Computed values

Rb3Ba2RhO6 (C2/m)
functional: DFT-r2SCAN
fully spin-polarised energy range at the top of the valence band: 0.30 eV
energy of the other spin channel's band edge above the conduction band minimum: 1.57 eV

Ca(ClO2)2 (Ccce)
functional: r²SCAN+rVV10 shifted to the HSE06 gap
long-wavelength index of refraction: 1.79
clamped-ion dielectric permittivity ε(∞): 3.19
refractive index at 589 nm: 1.81
long-wavelength Δn: 0.104
birefringence at 589 nm: 0.111
Abbe no.: 45

Ca2CdTeO6 (R3)
functional: DFT-r2SCAN
min. optical phonon freq. at Γ (imag. as negative): 126.3 cm-1
mean electronic dielectric constant ε_∞: 3.770
direction-averaged n(0): 1.942
signed birefringence (n_ε − n_ω): -0.024

Nb5Ir4Zn (P4/mmm)
functional: DFT-r2SCAN
(ρλ)_max (worst transport axis): 14.9 ×10⁻¹⁶ Ω m²

BaMgSn (Pnma), temperature: 600 K
functional: DFT-r2SCAN
frequency ω at which the normalized cumulative κ_L of 100 nm grains reaches 50%: 46 cm-1
frequency ω at which the normalized cumulative κ_L of 100 nm grains reaches 90%: 80 cm-1

GeP (R3m)
functional: DFT-HSE06
theoretical energy gap: 0.44 eV
measured: GeP (C2/m): band gap = 0.9 eV

Nb3Si2 (P4/mbm)
functional: LAK
D(E) averaged from about 0.2 eV below to about 0.2 eV above E_F: 0.612 states/eV per atom

Sr7Cu44As23 (Fm-3m)
functional: DFT-r2SCAN
bulk modulus K: 96 GPa